HSE06 hybrid DFT predicts that NaLa(NH2)4 [#9] has a theoretical E_gap of 4.1 eV.
r2SCAN meta-GGA predicts that BAsO3 [#33] has a theoretical E_gap of 5.0 eV.
r2SCAN meta-GGA gives Sr3Sc4O9 [R3] a theoretical E_gap of 4.4 eV.
HSE06 hybrid DFT predicts that RbCmCl4 [#2] has a theoretical E_gap of 5.9 eV.
r2SCAN meta-GGA gives Ba2RhGe [#160] a theoretical E_gap of 0.0 eV.
HSE06 hybrid DFT gives GdSbI6 [#146] a theoretical E_gap of 3.2 eV.
DFT (PBEsol) gives In3Ge [#139] a theoretical E_gap of 0.0 eV.
HSE06 hybrid DFT predicts that a random solid solution of Sr3VPO8 [#166] has a theoretical E_gap of 5.4 eV.
r²SCAN+U gives LiTlNpF6 [P-31c] a theoretical E_gap of 2.9 eV.
DFT (PBEsol) gives AgCuGa2Te2S2 [#5] (remark: doubtful: the gap is so narrow that the bands may be crossed or inverted) a theoretical E_gap of 0.1 eV.
r2SCAN meta-GGA gives AlHf4N3 [Pm-3m] a theoretical E_gap of 0.0 eV.
HSE06 hybrid DFT predicts that ZrAg2Sn [Fm-3m] has a theoretical E_gap of 0.0 eV.
HSE06 hybrid DFT predicts that Ba2PbSnO6 [#12] has a theoretical E_gap of 1.3 eV.
HSE06 hybrid DFT gives Sr3Mg2P4 [#12] (+1% equibiaxial strain in (100)) a theoretical E_gap of 0.5 eV.
GLLB-SC predicts that K2PdO2 [Immm] has a theoretical E_gap of 2.7 eV.
TASK predicts that Ag2CdSiTe3Se [#8] has a theoretical E_gap of 1.3 eV.
r2SCAN meta-GGA gives LaMg2PtIn [#107] a theoretical E_gap of 0.0 eV.
HSE06 hybrid DFT predicts that orthorhombic LuFeO3 [Pnma] has a theoretical E_gap of 3.7 eV. Experiment gives LuFeO3 (Pnma) a band gap of 2.06 eV (orthorhombic perovskite, powder, UV-vis absorbance).
HSE06 hybrid DFT gives Sr2La2MgRu3O12 [#14] a theoretical E_gap of 0.8 eV.
HSE06 hybrid DFT predicts that Ga2B4N5P [#156] has a theoretical E_gap of 0.0 eV.
r²SCAN-L gives LaHfNbO6 [#163] (-0.5% equibiaxial strain in (0001)) a theoretical E_gap of 3.9 eV.
HSE06 hybrid DFT gives iron distannide (FeSn2) [#70] (AFM, alternating (010) planes) a theoretical E_gap of 0.0 eV.
DFT-LDA gives CdNi2Ga [#123] (using the MgNi2Ga cell parameters) a theoretical E_gap of 0.0 eV.
r2SCAN meta-GGA gives Fe9Rh3B4 [#6] a theoretical E_gap of 0.0 eV.
HSE06 hybrid DFT gives C7H16AgB11N4 [#2] a theoretical E_gap of 6.0 eV.
HSE06+D3(BJ) predicts that a sheet of V2MoS6 [C2/m] (1 layer) has a theoretical E_gap of 0.0 eV.
DFT (PBEsol) gives NbIr2Al3 [#123] a theoretical E_gap of 0.0 eV.
HSE06 hybrid DFT gives ZnIn2Te3S [#1] a theoretical E_gap of 1.7 eV.
HSE06 hybrid DFT predicts that In3Ga3AlSb7 [R3m] has a theoretical E_gap of 0.4 eV.
r²SCAN+rVV10 predicts that Nd3Th [#221] (remark: 4f levels left out) has a theoretical E_gap of 0.0 eV.
HSE12s predicts that Ba3SrTa2O9 [P-3m1] (+2% biaxial strain in the (0001) plane, other dimensions held) has a theoretical E_gap of 5.1 eV.
HSE06+D3(BJ) gives Ge2H2Cl4 [P21/c] a theoretical E_gap of 5.4 eV.